{"compound": "monoclinic CdCe2Cs2S6", "space_group": "#12", "method": "r2SCAN+rVV10", "energy above the ground-state hull [meV/atom]": 60, "cohesive energy per atom [eV/atom]": 4.40, "crystal density [g/cc]": 4.12}
{"compound": "cubic CoFe12Ge3", "space_group": "#221", "method": "r²SCAN", "unscreened free-electron (Drude) plasma energy [eV]": 4.98, "Q_LSP (−ε′/ε″) at 633 nm": 0.04, "fraction of incident sunlight absorbed by an opaque specimen [%]": 38, "visible light transmission (VLT) through a 10 nm film [%]": 22, "average interband dielectric loss factor ε″ over the 800–2500 nm band": 28}
{"compound": "rhombohedral O13Pb4ScTa3", "space_group": "#160", "method": "r²SCAN", "average electron effective mass [mₑ]": 0.40}
{"compound": "Au(001) on wurtzite-type ZnO(10−10)", "method": "r2SCAN+rVV10 with HSE06 band edges", "Ec − EF at the interface [eV]": 0.680, "experiment": "Au on ZnO: Schottky barrier for electrons 0.65 eV ((10-10) face, n-type)"}
{"compound": "tetragonal CaKP", "space_group": "#129", "method": "PBEsol", "remark": "doubtful", "mh* (harmonic average over directions) [mₑ]": 0.382}
{"compound": "hexagonal iron(III) phosphite", "space_group": "#176", "method": "r2SCAN+U", "vib. free energy (50 K) [meV/atom]": 120, "vib. free energy (100 K) [meV/atom]": 119, "vib. free energy (200 K) [meV/atom]": 112, "vib. free energy (298 K) [meV/atom]": 99, "vib. free energy (600 K) [meV/atom]": 32, "vib. free energy (1000 K) [meV/atom]": -105}
{"compound": "cubic Ba2GaNbO6", "space_group": "#225", "system": "vanadium atom occupying a niobium lattice site", "method": "HSE06", "remark": "further charges may be stable", "triple acceptor level (−2/−3) above Ev [eV]": 4.72, "triple acceptor level (−2/−3) below Ec [eV]": 0.09}
{"compound": "Zr3NiO", "space_group": "Cmcm", "system": "-2% biaxial strain in the (001) plane", "method": "r²SCAN", "longest Zr–neighbour distance in the first coordination sphere [angstrom]": 2.338, "strain along the (001) plane normal [%]": 1.518}
{"compound": "BiTaO4", "space_group": "Pnna", "method": "r2SCANh", "mean atomic volume [Å3/atom]": 13.8, "experiment": "volume 13.72 Å³/atom (diffraction)"}
{"compound": "Co3Zr gate electrode on a-ZrO2", "method": "r²SCAN", "remark": "a learned potential made the glass; this method failed a lab check: effective work function on HfO₂", "effective work function [eV]": 4.01}
{"compound": "IrSi on Si(111)", "method": "r²SCAN", "interfacial energy [J/m2]": 0.86}
{"compound": "orthorhombic AgAuZr2", "space_group": "#65", "method": "PET-OMat-S (machine-learned potential)", "lowest zone-centre optic mode frequency (negative when imaginary) [1/cm]": 73.91}